Computed values

Crystal, Space group, Case, experiment, Theory, Result
Ti2BN, "Cmcm, #63", -, -, "r2SCAN, quasi-harmonic to first order, at constant pressure", r2SCAN isobaric heat capacity at 300 K 72.4 J/(mol K)
HfTi3C4, Pm-3m, -, -, PBEsol, mean linear thermal expansivity at 300 K 5.843 10⁻⁶/K; macroscopic Grüneisen parameter at 300 K 1.628; isobaric heat capacity Cp at T = 300 K 143.20 J/(mol K); S(298.15 K) 113.92 J/(mol K)
rock salt magnesium monosulfide (MgS), "Fm-3m, #225", pressure: 15 GPa, "MgS (Fm-3m) at ambient pressure: heat capacity = 45.6 J/(mol K) (298.15 K, evaluated compilation); MgS (cubic, Fm-3m) at ambient pressure: linear thermal expansion coefficient = 14.6 10⁻⁶/K, standard entropy = 50.3 J/(mol K) (298 K)", PET-OMAD-S (machine-learned potential), mean linear thermal expansivity at 300 K 4.606 10⁻⁶/K; macroscopic Grüneisen parameter at 300 K 0.903; isobaric heat capacity Cp at T = 300 K 42.54 J/(mol K); S(298.15 K) 41.10 J/(mol K)
PdCdF6, "R-3, #148", -, -, PET-OMAD-S (machine-learned potential), lowest ω_opt(Γ) (< 0 if imaginary) 114.0 1/cm; mean linear thermal expansivity at 300 K 11.51 10⁻⁶/K; macroscopic Grüneisen parameter at 300 K 0.352; isobaric heat capacity Cp at T = 300 K 167.44 J/(mol K); S(298.15 K) 211.28 J/(mol K)